First-principles data

compound; symmetry; system; theory; remark; volume [Å3/atom]; observed
Sb2STe2; Cm; at 3 GPa; rev-vdW-DF2; -; 27.1; -
NiO4Ta; I41md, #109; -; HSE; -; 10.7; -
Sr2AlNbO6; Fm-3m; -; r²SCAN0; -; 11.6; -
Cu2Y2Zn; Immm, #71; -; PET-MAD-S 1.6 (machine-learned potential); -; 19.5; -
Ag4Au5Pd4; I4/m, #87; -; r²SCAN; -; 16.6; -
AuRbS; Cmcm, #63; -; PET-OMat-S (machine-learned potential); doubtful: it relaxed to a cell whose proportions differ from the given one's by over 8%; 32.8; volume = 29.63 Å³/atom (diffraction)
PrRb2S4Tm; P2/m, #10; -; r²SCAN+rVV10; -; 27.8; -
O12P3RbTi2; R-3c, #167; -; HSE06+D3; -; 12.9; volume = 12.97 Å³/atom (295 K, diffraction)
CuGaMg2Sr; I4mm, #107; -; LDA; -; 21.7; -
MnNiSTe; R3m, #160; -; r²SCAN+rVV10; -; 20.6; -
Se4Sn2TaTe2; P3m1, #156; -; SCAN+rVV10; -; 26.7; -
C4H5N3O2; P1, #1; at 4 GPa; PET-OMat-S+D3(BJ) (machine-learned potential); doubtful: it relaxed to a cell whose proportions differ from the given one's by over 8%; 7.9; C4H5N3O2 (P1) at ambient pressure: volume = 9.69 Å³/atom (105 K, diffraction)